Simulation summary

With DFT (r2SCAN), we obtain for Cs2Mg(H2P2O7)2·2H2O (P-1) a nearest neighbours (H–O) of 0.98 Å, a nearest neighbours (P–O) of 1.50 Å, a nearest neighbours (Mg–O) of 2.03 Å and a nearest neighbours (Cs–O) of 3.09 Å.

Calculations on LaSc2Ir2 (I4/mmm) with DFT (r2SCAN) (remark: elastically unstable) yield a density of 9.25 g/cm³.

Calculations on PtCrTaO6 (P4_2nm) with r2SCAN+U yield an energy above hull of 13 meV/atom, a density of 8.87 g/cm³ and a formation energy with spin-orbit coupling of -2.155 eV/atom.

Calculations on Ni4RhPt5 (P4/mmm) with DFT (r2SCAN) (remark: metallic, and in good metals electrons carry most of the heat) yield a bulk over shear modulus of 2.26, a longitudinal sound speed of 4.84 km/s, a transverse sound speed of 2.55 km/s, a mean sound speed of 2.86 km/s, a Debye temperature of 358 K and a minimum lattice thermal conductivity of 0.98 W/(m K).

With hybrid DFT (HSE06), we obtain for Sn hopping between interstitial positions in wurtzite AlN (q = +4) (remark: r2SCAN's barrier changed by -0.40 eV from the smaller supercell to the larger, so it may not be converged in the cell's size; In r2SCAN a form with the displaced host atom further from the guest, or the host further rearranged, lies up to 0.5 eV below the lowest compact form; this method missed its lab check) a migration barrier (within the (0 0 1) plane) of 2.67 eV.

With DFT (r2SCAN), we obtain for ScRh4Al3 (P4/mmm) a nearest neighbours (Rh–Al) of 2.59 Å and a nearest neighbours (Sc–Rh) of 2.67 Å.

Calculations on Ba3NbAs3O (Pnma) with DFT (r2SCAN) yield a density of 4.81 g/cm³, an energy above competing phases of -80 meV/atom and a cohesive energy of 4.69 eV/atom.

In experiments on La2O3 (P-3m1), the bulk modulus is 102 GPa (powder, high-pressure X-ray diffraction). With DFT-LDA, we obtain for hexagonal La2O3 (P-3m1) a bulk modulus of 132 GPa.

Calculations on HfTi2Pd4Sb4 (I-42m) with DFT (r2SCAN) yield a theoretical least direct gap of 1.02 eV and a theoretical band gap with spin-orbit coupling of 0.72 eV.

Calculations on KVO3 (Pbcm) with DFT (r2SCAN) yield an electron self-trapping energy of 0.69 eV, a depth of the self-trapped electron's level of 1.68 eV and a depth of the level of an electron self-trapped on V of 1.68 eV.

Calculations on mobile electrons in BaAg2GeSe4 (I222) with HSE06 with spin–orbit coupling yield a Seebeck coefficient at 900 K (doping 1e+18 per cm³) of -549 μV/K, a Seebeck coefficient at 900 K (doping 1e+19 per cm³) of -366 μV/K, a Seebeck coefficient at 900 K (doping 1e+20 per cm³) of -184 μV/K and a Seebeck coefficient at 900 K (doping 1e+21 per cm³) of -76 μV/K.

With DFT (r2SCAN), we obtain for Ti2CrNi (P4/mmm) a reflectance (450 nm) of 52 %, a reflectance (550 nm) of 48 %, a reflectance (633 nm) of 50 % and a reflectance (650 nm) of 51 %.

Calculations on A-type Tm2SiO5 (temperature: 600 K) with DFT (r2SCAN) yield a cubic forces at classical thermal displacements percent of harmonic of 19, a four phonon percent of heat carrying phonons scattering of 13 and a tunnelling percent of conductivity of 29.

With PBE0, we obtain for the Hf_Ge-F_O complex in α-quartz GeO2 (P3_121) (remark: F_O–Hf_Ge(-1) has rearranged away from the named sites) a binding energy (positive if they attract) (F_O(-1) + Hf_Ge(0) → F_O–Hf_Ge(-1)) of 0.46 eV.

With DFT (r2SCAN), we obtain for Pb2AlSnS5 (Cmc2_1) an electrons per atom (filled shells, Sn 5p) of 1.8, an electrons per atom (filled shells, S 3p) of 4.7 and a band centre from the Fermi level (filled shells, S 3p) of -3.44 eV.

With DFT (r2SCAN), we obtain for Ca3Al2Si3O12 (Ia-3d) a mean electron mass of 0.64 m_e.

With PBEsol+DMFT at 600 K, paramagnetic, we obtain for MnNbN (P4/nmm) (double counting: following, bands: pbesol, kelvin: 600) a paramagnet's gap by DMFT of 0.0 eV, a mass enhancement by DMFT of 3.82, an electronic heat capacity coefficient γ by DMFT, per formula unit of 43.5 mJ/(mol K²), a lasting local moment by DMFT of 1.73 μB and an instantaneous local moment by DMFT of 2.57 μB.

Calculations on Y2Pt3ZnSn4 (P-4m2) with DFT (r2SCAN) yield a colour CIELAB (L*) of 75, a colour CIELAB (a*) of -1, a colour CIELAB (b*) of 1 and a colour CIELAB (C*) of 2.

With DFT (r2SCAN), we obtain for B4N2PSb (Cm) a volume of 11.6 Å³/atom.

With DFT (r2SCAN), we obtain for Li2SrSiO4 (P3_121) (temperature: 600 K) a median free path (heat carriers) of 11 nm, a median speed (heat carriers) of 3.7 km/s and a median lifetime (heat carriers) of 3.2 ps.

With DD-RSH-CAM, we obtain for Ta_i in cubic Sc2O3 a zero phonon line (electron capture at charge +5) of 3.88 eV, a relaxation energy (electron capture at charge +5) of 1.19 eV, a mean phonon energy (electron capture at charge +5) of 71 meV, a lower bound on the Huang Rhys factor (electron capture at charge +5) of 16.7, a classical barrier to nonradiative capture (electron capture at charge +5) of 1.53 eV and an emission peak if radiative (electron capture at charge +5) of 2.70 eV.

Calculations on R-3c LaAlO3(11-20) on Fm-3m Li2Se(110) with r2SCAN+rVV10 with HSE06 band edges yield a valence offset (film less substrate) of -2.08 eV and a conduction offset (film less substrate) of -0.51 eV.

With r2SCAN+rVV10, we obtain for Ge3TeSe2 (P3m1) a percent change of axes for 1 percent of volume (a) of 0.13 and a percent change of axes for 1 percent of volume (c) of 0.75.

With DFT (r2SCAN), we obtain for MgHfFe4 (F-43m) a density of states within about 0.4 eV of the Fermi level of 0.786 states/eV per atom, a spin polarisation near the Fermi level of -48.53 % and a largest spin moment on one atom of 2.450 μB.

With DFT-LDA, we obtain for HfCo4Ge6 (I-42m) (uniaxial strain ∥ [110]: +1%) a theoretical band gap of 0.00 eV.

Calculations on CrMo2O8 (P-3m1) with PBEsol+DMFT yield a largest lasting moment of a d shell in the paramagnet of 1.903 μB and a largest instantaneous moment of a d shell of 2.290 μB.

In experiments on FeO(OH) (Pmn21), the bulk modulus is 135 GPa (synchrotron X-ray diffraction). With r2SCAN+U, we obtain for epsilon-FeO(OH) (Pmn2_1) a bulk modulus of 145 GPa.

Calculations on CoPt3 (Pmmm) with OFR2 (remark: doubtful: it includes the strain energy of another functional's geometry) yield an energy of formation of -0.04 eV/atom.

Calculations on In2Pd3Zn (P4/mmm) with SevenNet-0 (machine-learned potential) yield a bulk modulus of 125 GPa.

With r2SCAN shifted to the HSE06 gap, we obtain for Ba2B6O9(OH)4 (P21) a refractive index at long wavelengths of 1.64, an electronic permittivity of 2.68, a refractive index at 589 nm of 1.65, a birefringence at long wavelengths of 0.034, a birefringence at 589 nm of 0.035 and a Abbe number of 83.

Calculations on Ga3Rh5O12 (P1) with hybrid DFT (HSE06) yield a theoretical band gap of 2.93 eV.

With r2SCAN+rVV10, we obtain for SnTaNbO6 (Cm) a nearest neighbours (Nb–O) of 1.79 Å, a nearest neighbours (Ta–O) of 1.86 Å and a nearest neighbours (Sn–O) of 2.21 Å.